Compound & Symmetry & Case & Theory & Volume per atom [Å^3/atom] & measured \\
\hline
CdSrO2 & Cmmm & - & HSE06 & 15 & - \\
AlSr2SbO6 & I4/mmm & - & r²SCAN & 12 & - \\
Zn3K2S4 & Ibam & - & r²SCAN & 23 & - \\
CdAgTi2 & P4/mmm & - & optB86b-vdW & 17 & - \\
AlIn2P2As & I-4m2 & - & PET-OMat-S (machine-learned potential) & 25 & - \\
Zn3Ni4B2 & C2/m & - & r²SCAN & 10 & - \\
NiCoGeSi & Pmn2_1 & superlattice with a 2 + 2 repeat & PET-OMat-S (machine-learned potential) & 13 & - \\
BiScTe3 & C2/m & - & r2SCAN+rVV10 & 33 & - \\
Cr2Mn3O8 & R-3m & - & r²SCAN & 11 & - \\
MnCu2Br6 & C2/m & - & r2SCAN+U+rVV10 & 24 & - \\
B2NSb & C2/m & - & rev-vdW-DF2 & 13 & - \\
zinc telluride (ZnTe) & - & biaxial ε∥ = +1.6%, (001) plane & PBE+D3(BJ) & 29 & unstrained ZnTe (F-43m): volume = 28.22 Å³/atom (diffraction) \\